Simulation summary

Q: What does SevenNet-l3i5 (machine-learned potential) give for Cu2 F2 S1 Se1 Sr2 (P4mm, no. 99)?
A: The bulk modulus is 60 GPa.

Q: What does DFT-r2SCAN give for Fe11 O24 Ti5 (P1, no. 1)?
A: The bulk modulus is 199 GPa.

Task: estimate the r²SCAN+rVV10 result for Al2 Ge1 Te1 (Pmc2_1, no. 26).
Answer: bulk modulus 57 GPa

Q: What does DFT-r2SCAN give for Sc3Rh4Ga2 (P-3m1)?
A: The bulk modulus is 142 GPa.

Task: estimate the DFT-r2SCAN result for Ir7 Ti1 (Fm-3m, no. 225).
Answer: bulk modulus 348 GPa

Q: What does DFT-r2SCAN give for Ge4 Ir1 Pt3 Sc2 (P-4m2, no. 115)?
A: The bulk modulus is 159 GPa.

Task: estimate the r²SCAN+rVV10 result for arsenopyrite-type RuSbTe (P2_1/c, no. 14).
Answer: bulk modulus 120 GPa

Task: estimate the DFT-r2SCAN result for YZr5P6 (C2/m).
Answer: bulk modulus 132 GPa

Q: What does DFT-PBEsol give for Ag1 Mo1 Zn2 (P4/mmm, no. 123)?
A: The bulk modulus is 152 GPa.

Q: What does PET-OMat-S (machine-learned potential) give for Al1 In3 Mo2 Sc1 (Cm, no. 8)?
A: The bulk modulus is 113 GPa.

In experiments on TiNiSn (F-43m), the bulk modulus is 124.9 GPa.
Q: What does rev-vdW-DF2 give for half-Heusler TiNiSn (F-43m)?
A: The bulk modulus is 130 GPa.

Q: What does DFT-PBEsol give for magnesium antimonate (P-42_1m, no. 113)?
A: The bulk modulus is 160 GPa.

Q: What does DFT-r2SCAN give for lithium orthothiostannate (Pnma, no. 62)?
A: The bulk modulus is 33 GPa.

Task: estimate the DFT-r2SCAN result for Ir8 Lu5 Sc5 Si20 (Amm2, no. 38).
Answer: bulk modulus 150 GPa

Task: estimate the DFT-r2SCAN result for Ba2 Br1 Cl1 H2 O2 (P3m1, no. 156).
Answer: bulk modulus 31 GPa

Task: estimate the DFT-r2SCAN result for ordered IrGe0.5Si0.5 (P2_1/c, no. 14).
Answer: bulk modulus 208 GPa

Task: estimate the DFT-r2SCAN result for Hf1 N1 Ti1 (Pmn2_1, no. 31).
Answer: bulk modulus 202 GPa

Q: What does DFT-r2SCAN give for α-UO3 (P-3m1)?
A: The bulk modulus is 187 GPa.

Q: What does PET-OMAD-S (machine-learned potential) give for Ba1 Pd1 Zn3 (I4mm, no. 107)?
A: The bulk modulus is 55 GPa.

Task: estimate the DFT-r2SCAN result for MnAu8In2 (Immm).
Answer: bulk modulus 119 GPa

Q: What does DFT-r2SCAN give for Ir2 Ni1 Zr1 (P4/mmm, no. 123)?
A: The bulk modulus is 252 GPa.

Q: What does DFT-r2SCAN give for B1 Ir1 Ni2 Y1 (P4/mmm, no. 123)?
A: The bulk modulus is 178 GPa.

Task: estimate the DFT-r2SCAN result for V2CrGa (Ama2).
Answer: bulk modulus 116 GPa

Q: What does r²SCAN+rVV10 give for AgCu2AsS4 (I-42m)?
A: The bulk modulus is 78 GPa.

Task: estimate the DFT-r2SCAN result for Ir7 W1 (Fm-3m, no. 225).
Answer: bulk modulus 377 GPa

Q: What does DFT-PBEsol give for CuAgCl2 (P-4m2)?
A: The bulk modulus is 47 GPa.

Q: What does r²SCAN+rVV10 give for C10H10Br2Cu2N2 (P-1, no. 2)?
A: The bulk modulus is 18 GPa.

Q: What does DFT-r2SCAN give for Cu3 Rh13 (Amm2, no. 38)?
A: The bulk modulus is 254 GPa.

Q: What does DFT-r2SCAN give for Fe3Ni18Al2B6 (R-3m)?
A: The bulk modulus is 229 GPa.

Task: estimate the r²SCAN+rVV10 result for In2Ga2SiTe4 (C2).
Answer: bulk modulus 36 GPa

Task: estimate the DFT-PBEsol result for Al3 Cu1 Dy1 (I4mm, no. 107).
Answer: bulk modulus 95 GPa

Q: What does DFT-r2SCAN give for Al2 Co1 Ir2 Pd1 Ti2 (P-4m2, no. 115)?
A: The bulk modulus is 209 GPa.